Calculated properties

formula & symmetry & theory & result & experiment \\
\hline
Lu$_3$TeS$_2$ & No. 164 & HSE06 & stiffness matrix element C33 129.5 GPa; stiffness matrix element C44 65.86 GPa; Poisson's ratio (Hill) 0.310; v$_L$ (polycrystal) 3.967 km/s; S-wave velocity of the polycrystalline material 2.082 km/s; Debye characteristic temperature from elastic data 247.7 K & - \\
zinc-blende GaAs & - & PBE+D3 & stiffness matrix element C33 107 GPa; stiffness matrix element C44 54.7 GPa; stiffness matrix element C66 54.7 GPa & C44 = 59.4 GPa (at room temperature, on a single crystal) \\
RhCeAs & No. 62 & r²SCAN+D4 & stiffness matrix element C33 216 GPa; stiffness matrix element C44 30.5 GPa; stiffness matrix element C66 40.4 GPa & - \\
ZnNb$_4$GeC$_2$ & No. 187 & PBEsol & stiffness matrix element C33 257.8 GPa; stiffness matrix element C44 127.8 GPa; Poisson's ratio (Hill) 0.267; v$_L$ (polycrystal) 6.423 km/s; S-wave velocity of the polycrystalline material 3.620 km/s; Debye characteristic temperature from elastic data 495.5 K & - \\
LaScNi2Sn2 & P-3m1 & HSE06 & stiffness matrix element C33 138.7 GPa; stiffness matrix element C44 48.26 GPa; Poisson's ratio (Hill) 0.272; v$_L$ (polycrystal) 4.696 km/s; S-wave velocity of the polycrystalline material 2.627 km/s; Debye characteristic temperature from elastic data 316.1 K & - \\